DFT results

r2SCAN + SOC gives monoclinic GaIn<sub>5</sub>S<sub>6</sub> [P2<sub>1</sub>/m] a SOC-corrected r2SCAN band gap of 1.25 eV.
HSE06 gives SrMg2H6 [P4/mmm] (at 8 GPa) a lowest optical phonon frequency at Γ (imaginary shown as negative) of 135.0 cm-1.
r2SCAN+U gives CoGe2F6 [C2/c] an energy above the convex hull of 113 meV atom⁻¹ and a mass density of 3.97 g/cm³.
r²SCAN gives LiSr2(CN2)Br3 [Fd-3m] a non-SOC r2SCAN band gap of 4.69 eV.
PBEsol + SOC predicts that hexagonal Al<sub>3</sub>Hf<sub>4</sub> [P6/mmm] has an electron–phonon coupling constant λ of 0.23, a percentage of the electron-phonon coupling constant λ from the three lowest branches of 18 %, a T<sub>c</sub> of 0.00 K, an anisotropic superconducting transition temperature of 0.00 K, a phonon-enhanced Sommerfeld coefficient of 7.7 mJ/(K² mol of formula units) and a DOS at E<sub>F</sub> summed over both spin channels of 0.38 per eV per atom.
r²SCAN gives trigonal LaCa [P-3m1] an electron population outside the atomic regions per formula unit of 0.31.
r²SCAN predicts that tetragonal LaTaO<sub>4</sub> (lanthanum orthotantalate) [I4<sub>1</sub>/a] has an n-type DOS effective mass of 9.8 mₑ, an effective density of states in the conduction band at 300 K of 7.6e+20 cm⁻³, a splitting between the lowest and second-lowest conduction bands of 0.00 eV, a hole mass of 3.4 mₑ, a m*<sub>DOS</sub>,h of 11 mₑ and an effective density of states in the valence band at 300 K of 9.8e+20 cm⁻³.
r²SCAN predicts that orthorhombic Co<sub>2</sub>LaBC [Cmcm] has a d ln μ/d ln V of the magnetic moment μ of 6.33 and a bulk modulus of 138 GPa.
In the lab, GaAlO3 (alloy, R-3c) shows a band gap of 6.45 eV (film, XPS energy-loss onset). HSE06 predicts that GaAlO3 [P21/c] has a calculated bandgap energy of 5.92 eV.
r²SCAN gives MgTi3Pt4 [Pmma] a magnesium electric field gradient (V<sub>zz</sub>) of -0.50 ×10²¹ V/m², an electric field gradient asymmetry η at the magnesium nucleus of 0.58, an absolute value of the nuclear quadrupole coupling constant of magnesium of 2.41 MHz and a frequency of the uppermost Mg NQR line of 0.684 MHz.
HSE06 gives orthorhombic K<sub>3</sub>NiCO<sub>7</sub>P [Pmmn] a calculated smallest direct band-gap energy E<sub>g</sub>,dir of 5.63 eV.
HSE06 predicts that Fe5PtNi2 [I4/mmm] has a density of electronic states g(E) within roughly 0.2 eV on either side of the Fermi level of 0.397 states/eV per atom, a spin polarization near E<sub>F</sub> of -49.22 % and a largest local spin magnetic moment μ<sub>spin</sub> of 3.406 μB.
r²SCAN gives rhombohedral MoTa<sub>6</sub> [R-3m] an incompressibility of 211 GPa.
r2SCAN+rVV10 predicts that a HfS<sub>2</sub>(0001)/hexagonal Si<sub>3</sub>N<sub>4</sub>(0001) stack has a separation work of 1.24 J/m2, a minimum distance across the interface d<sub>min</sub> of 2.10 angstrom and a dipole potential step across the interface of -0.411 eV.
PBEsol predicts that TaNbMn [Ima2] has a density of electronic states g(E) within roughly 0.4 eV on either side of the Fermi level of 1.227 states/eV per atom, a G<sub>VRH</sub> of 33.58 GPa, a Hill Young's modulus E<sub>H</sub> of 95.74 GPa, a frequency of the highest optical mode at Γ in the computed cell of 280.9 cm-1, a mixing energy relative to Nb<sub>2</sub>Mn and Ta<sub>2</sub>Mn in the I4/mcm structure of -0.832 meV atom⁻¹ and a VRH Poisson's ratio of 0.425.
a photovoltaic cell's simulation (drift-diffusion, with HSE06's gap and AMSET on r2SCAN's bands) gives orthorhombic InZn<sub>3</sub>AsTe<sub>3</sub> [Pmm2] (light: sun, lifetime: 1, gap: HSE06, bands: semilocal) a PCE under solar illumination of 19.1 %, an open-circuit voltage under solar illumination of 0.85 V, a short-circuit responsivity under the solar spectrum of 283 mA/W and a solar cell fill factor in sunlight of 80 %.
PET-MAD-S 1.6 (machine-learned potential) gives cinnabar-type cadmium(II) telluride a lowest optical phonon frequency at Γ (imaginary shown as negative) of 26.46 cm-1.
r2SCAN+rVV10 predicts that a ScAlN<sub>2</sub>(010) [wurtzite (10-10)]/K<sub>2</sub>PdCl<sub>4</sub>(111) stack has a separation work of 1.42 J/m2, a minimum distance across the interface d<sub>min</sub> of 2.02 angstrom and a dipole potential step across the interface of -0.95 eV.
r²SCAN predicts that monoclinic Ni<sub>3</sub>ZrP<sub>2</sub> [C2/m] has a plasma frequency of 2.44 eV, a v<sub>F</sub>,rms of 2.37 ×10⁵ m/s, a ρ<sub>0λ</sub> product of 21.3 ×10⁻¹⁶ Ω m², a smallest principal plasma frequency of 2.02 eV, a highest plasma frequency ω<sub>p</sub> in any direction of 2.65 eV and a ρ<sub>0λ</sub> along the best axis of 18.8 ×10⁻¹⁶ Ω m².
r²SCAN predicts that hexagonal ZrScS<sub>3</sub> [P-6c2] has a worst-axis ρ<sub>0λ</sub> of 90.2 ×10⁻¹⁶ Ω m².
r2SCAN+rVV10 predicts that GaAlBi2 [R3m] has a calculated E<sub>g</sub> (with SOC) of 0.00 eV.
r²SCAN gives tetragonal AlPd<sub>4</sub>Y<sub>2</sub>Ge<sub>3</sub> [P-4m2] a plasma frequency of 4.78 eV, a v<sub>F</sub>,rms of 5.67 ×10⁵ m/s, a ρ<sub>0λ</sub> product of 12.9 ×10⁻¹⁶ Ω m², a smallest principal plasma frequency of 3.96 eV, a highest plasma frequency ω<sub>p</sub> in any direction of 5.14 eV and a ρ<sub>0λ</sub> along the best axis of 11.1 ×10⁻¹⁶ Ω m².
r2SCAN+rVV10 gives orthorhombic PdNb<sub>2</sub> [Fmmm] a net magnetic moment μ of 0.00 Bohr magnetons per atom.
r²SCAN predicts that rhombohedral Al<sub>3</sub>Cu<sub>2</sub>Pd<sub>2</sub> [R-3m] has a palladium electric field gradient (V<sub>zz</sub>) of -2.30 ×10²¹ V/m², an electric field gradient asymmetry η at the palladium nucleus of 0.00, an absolute value of the nuclear quadrupole coupling constant of palladium of 36.7 MHz, a frequency of the uppermost Pd NQR line of 11.0 MHz, a copper electric field gradient (V<sub>zz</sub>) of -1.38 ×10²¹ V/m² and an electric field gradient asymmetry η at the copper nucleus of 0.00.
HSE12s predicts that tetragonal In<sub>2</sub>Sr<sub>3</sub>O<sub>5</sub>Se [P4/mmm] (remark: doubtful) has a directional harmonic mean hole mass ⟨1/m<sub>h</sub>*⟩⁻¹ of 1.000 mₑ.
PET-MAD-S 1.6 (machine-learned potential) predicts that Ge at the Al position (9-fold site) in orthorhombic Al<sub>3</sub>Pd [Pnma] (1 in 24) has a substitutional energy of 0.68 eV.
r²SCAN predicts that tetragonal In<sub>5</sub>CoSc [P4/mmm] has a number of 3d electrons per scandium atom in filled states of 2.0, a barycentre of the filled part of the Sc 3d band referenced to the Fermi energy of -1.88 eV, a number of 3d electrons per cobalt atom in filled states of 8.1, a barycentre of the filled part of the Co 3d band referenced to the Fermi energy of -1.37 eV, a number of 5s electrons per indium atom in filled states of 1.1 and a barycentre of the filled part of the In 5s band referenced to the Fermi energy of -5.97 eV.
r²SCAN predicts that cubic MoCu<sub>3</sub>S<sub>4</sub> [P-43m] has a CIE L* of 61, a CIE 1976 a* coordinate of -4, a CIELAB b* (+ yellow, − blue) of -10 and a C* (CIELAB color) of 11.
r²SCAN predicts that monoclinic In<sub>2</sub>Zn<sub>2</sub>Pd<sub>3</sub> [C2/m] has a calculated bandgap energy of 0.00 eV.
r²SCAN gives tetragonal RuAc<sub>2</sub>KO<sub>5</sub> [P4/mbm] a potassium electric field gradient (V<sub>zz</sub>) of -1.71 ×10²¹ V/m², an electric field gradient asymmetry η at the potassium nucleus of 0.00, an absolute value of the nuclear quadrupole coupling constant of potassium of 2.49 MHz, a frequency of the uppermost K NQR line of 1.25 MHz, an actinium electric field gradient (V<sub>zz</sub>) of 22.7 ×10²¹ V/m² and an electric field gradient asymmetry η at the actinium nucleus of 0.24.
HSE12s gives triclinic Cu<sub>4</sub>Mg<sub>4</sub>EuCa [P-1] a density of electronic states g(E) within roughly 0.2 eV on either side of the Fermi level of 0.428 states/eV per atom, a spin polarization near E<sub>F</sub> of 3.47 % and a largest local spin magnetic moment μ<sub>spin</sub> of 7.022 μB.
As measured, B2O3 (P3121) has a density of 2.56 g/cm³ (B2O3-I (hexagonal)). As measured, B2O3 (amorphous) has a shear modulus of 6.8 GPa (glass, listed for glass transition range), a Young's modulus of 17 GPa and a Poisson's ratio of 0.273 (glass). As measured, B2O3 (amorphous, glass) has a bulk modulus of 14.2 GPa (ultrasonic). r²SCAN predicts that alpha-B2O3 [P3121] has a modulus of elasticity in shear of 50.5 GPa, a Young's modulus of 114 GPa, a Poisson's coefficient ν of 0.13, a mass density of 2.53 g/cm³, a bulk modulus of 43.3 GPa and a Ranganathan–Ostoja-Starzewski anisotropy index of 1.2.